Simulation summary

r²SCAN + spin-orbit coupling run on Ba3Sc2MoO9 in P-3m1, holes finished: thermoelectric power at 900 K and a carrier density of 1e+18 cm⁻³ = 850 μV/K, thermoelectric power at 900 K and a carrier density of 1e+19 cm⁻³ = 652 μV/K, thermoelectric power at 900 K and a carrier density of 1e+20 cm⁻³ = 454 μV/K, thermoelectric power at 900 K and a carrier density of 1e+21 cm⁻³ = 257 μV/K
HSE06 run on zinc-blende GaP in F-43m, S on P's site next to S on P's site (remark: the host may rearrange around S_P–S_P(0)) finished: total magnetic moment in charge state 0 = 0 Bohr magnetons
HSE06 run on boron nitride (BN) in F-43m, pair made of the hydrogen interstitial and a nitrogen vacancy (remark: v_N–H_i(-1) can rearrange into a lower defect; v_N–H_i can rearrange into a lower defect; v_N can rearrange into a lower defect) finished: E_b (energy released on pairing) for V_N (q = 0) + H_i (q = -1) -> (V_N-H_i) (q = -1) = 4.13 eV
PBEsol run on ordered Mg0.5Hg0.5GeAs2 in I-4 finished: formation energy from the elements = -0.10 eV/atom
MACE-MPA-0+D3(BJ) (machine-learned potential) run on Ge2N2O in Imm2 finished: volume per atom = 13.7 Å3/atom; vs lab value: Ge2N2O (Cmc21): volume = 13.68 Å³/atom (diffraction)
SOGGA run on delta-SnAu in P63/mmc finished: volume per atom = 22.2 Å3/atom; vs lab value: volume = 22.35 Å³/atom (diffraction)
band alignment in G0W0 (on r²SCAN's bands) run on (110) chalcopyrite cadmium silicon diphosphide surface, atoms: as cut finished: surface G₀W₀ ionisation potential (IP) = 6.10 eV, surface EA (G0W0) = 4.00 eV
r²SCAN+rVV10 run on MoO3(100)/RbI(110) stack finished: work of separation (WoS) = 0.230 J/m², shortest film–substrate distance = 2.92 angstrom, potential step due to the interface dipole = 0.922 eV
r²SCAN+rVV10 with HSE06 band edges run on Pmmm KAuO2(010) on C2/m Ga2O3(100) finished: valence band offset (KAuO2 relative to Ga2O3) = 3.19 eV, conduction band offset (KAuO2 relative to Ga2O3) = 1.92 eV
r2SCAN run on PrCu4Al8 in I4/mmm finished: electric field gradient V_zz at Cu = -2.15 ×10²¹ V/m², asymmetry parameter η of the Cu EFG tensor = 0.68, magnitude of e²qQ/h at the Cu site = 11.4 MHz, highest zero-field quadrupole resonance frequency of the Cu nuclei = 6.14 MHz
PET-OMat-S (machine-learned potential) run on ordered CdSnS0.5Se0.5Te in R3m finished: volume per atom = 27.5 Å3/atom
r2SCAN run on zinc-blende ZnSe in F-43m, evaluated at temperature T = 300 K finished: 100 × F_cubic/F_harmonic at classical thermal displacements = 22, 100 × τ_4ph⁻¹/τ_total⁻¹ for heat-carrying modes = 16, 100 × κ_C/(κ_P + κ_C) = 1
r2SCAN run on Ca2MgPd3Sb4 in P-4m2 finished: interband contribution to ε_2 at 0.5 eV = 55, interband contribution to ε_2 at 0.75 eV = 31, interband contribution to ε_2 at 1 eV = 20, interband contribution to ε_2 at 1.25 eV = 15, interband contribution to ε_2 at 1.5 eV = 9.6, interband contribution to ε_2 at 2 eV = 7.5
HSE06 + spin-orbit coupling run on GaSb0.875As0.125–Al0.25Ga0.75As0.5Sb0.5 heterointerface, strained to InAs0.4375P0.5625 (001) finished: conduction band offset (Al0.25Ga0.75As0.5Sb0.5 relative to GaSb0.875As0.125) = -0.0822 eV, valence band offset (GaSb0.875As0.125 relative to Al0.25Ga0.75As0.5Sb0.5) = 0.349 eV, computed band gap E_g of GaSb0.875As0.125 = 0.630 eV, computed band gap E_g of Al0.25Ga0.75As0.5Sb0.5 = 0.897 eV
r2SCAN run on ordered Sn0.375Ge0.625 in I4/mmm finished: volume per atom = 22.6 Å3/atom
r2SCAN run on Ru2AlSi in P4/mmm finished: mean interband ε″ (800–2500 nm) = 3.3
HSE06 run on ordered HfPtSe3.5Te0.5 in P3m1 finished: computed band gap = 0.37 eV
r²SCAN + spin-orbit coupling run on ordered AlSb0.125As0.875 in F-43m, electrons finished: thermoelectric power at 600 K and a carrier density of 1e+18 cm⁻³ = -428 μV/K, thermoelectric power at 600 K and a carrier density of 1e+19 cm⁻³ = -239 μV/K, thermoelectric power at 600 K and a carrier density of 1e+20 cm⁻³ = -110 μV/K
r2SCAN run on Pb7SSe4Te2 in I4mm, neutral selenium vacancy (site 4 of 4), cell size N_atoms = 28 (remark: doubtful: the cell, or its vacuum, may be too small for this result) finished: avg. 1NN radial relaxation around the defect (+ outward, − inward) = -0.120 angstrom
r2SCAN run on BaPdCuIn in R3m finished: plasma frequency ω_p = 5.01 eV, root mean square (RMS) electron velocity on the Fermi surface = 6.60 ×10⁵ m/s, product of resistivity and mean free path = 14.6 ×10⁻¹⁶ Ω m², smallest principal plasma frequency = 2.40 eV, largest intraband plasma frequency = 5.90 eV, best-axis ρλ = 11.1 ×10⁻¹⁶ Ω m²
HSE06 run on Li4CuPBrCl in Imm2 finished: computed E_g^dir = 2.045 eV
r2SCAN run on VCr4CuSe8 in F-43m finished: dE_g/dP = -4.3 meV/GPa, computed derivative of the band gap with respect to ln V = 0.34 eV, computed volume deformation potential of the minimum direct band gap = 0.24 eV, fractional change in magnetic moment per fractional change in volume = 0.45, bulk modulus B = 79.4 GPa
r²SCAN + spin-orbit coupling run on rhombohedral lanthanum oxide fluoride in R-3m, electrons finished: thermoelectric power at 300 K and a carrier density of 1e+18 cm⁻³ = -678 μV/K, thermoelectric power at 300 K and a carrier density of 1e+19 cm⁻³ = -479 μV/K, thermoelectric power at 300 K and a carrier density of 1e+20 cm⁻³ = -281 μV/K, thermoelectric power at 300 K and a carrier density of 1e+21 cm⁻³ = -91 μV/K
LDA run on ordered Al0.5In0.5N in P3m1 finished: computed E_g^dir = 1.136 eV; vs lab value: Al0.5In0.5N (alloy, wurtzite, P63mc): optical gap = 2.56 eV (film, sputtered on sapphire, degenerate n-type 10^20-10^21 cm-3, Burstein-Moss shifted)
r²SCAN+rVV10 run on AuK2SbBr6 in P1 finished: volume per atom = 33.7 Å3/atom
r²SCAN+U run on Mn2CuBa2F14 in C2/c finished: splitting between the top valence band and the next same-spin band = 0.00 eV, energy distance to the opposite-spin VBM = 0.63 eV
HSE06 run on CuAgCs2Br4Cl2 in I4/mmm finished: computed smallest valence-to-conduction band separation at the same k-point = 0.46 eV, computed band gap including spin-orbit coupling = 0.34 eV, computed SOC-corrected minimum direct gap = 0.45 eV
r²SCAN+rVV10 run on HfTeS in P3m1 finished: real part of the dielectric function at 633 nm = -1.9, Im(ε) at 633 nm = 15
r2SCAN run on In2RaF8 in C2/m finished: volume per atom = 13.3 Å3/atom
r²SCAN+rVV10 run on ZnGe4As6O24 in R-3 finished: modulus of elasticity in shear = 52 GPa, modulus of elasticity = 130 GPa
HSE06 run on Ca5Si2Te2 in Cmce finished: computed smallest valence-to-conduction band separation at the same k-point = 1.63 eV, computed band gap including spin-orbit coupling = 1.46 eV, computed SOC-corrected minimum direct gap = 1.63 eV
optB88-vdW run on Zr2SnSe6 in P-31m finished: formation energy from the elements = -1.05 eV/atom